Experimental results

## Ca2Bi (I4/mmm, 12 atoms per cell, X-ray diffraction)
Measured results
conventional cell volume: 368.5 Å³

## NiTa2O6 (trirutile, P42/mnm, 18 atoms per cell)
Measured results
conventional cell volume: 201 Å³

## YbAl2 (Fd-3m, 24 atoms per cell, powder XRD)
Measured results
conventional cell volume: 490 Å³

## Ni2GeO4 (spinel, Fd-3m, 56 atoms per cell)
Measured results
conventional cell volume: 555.6 Å³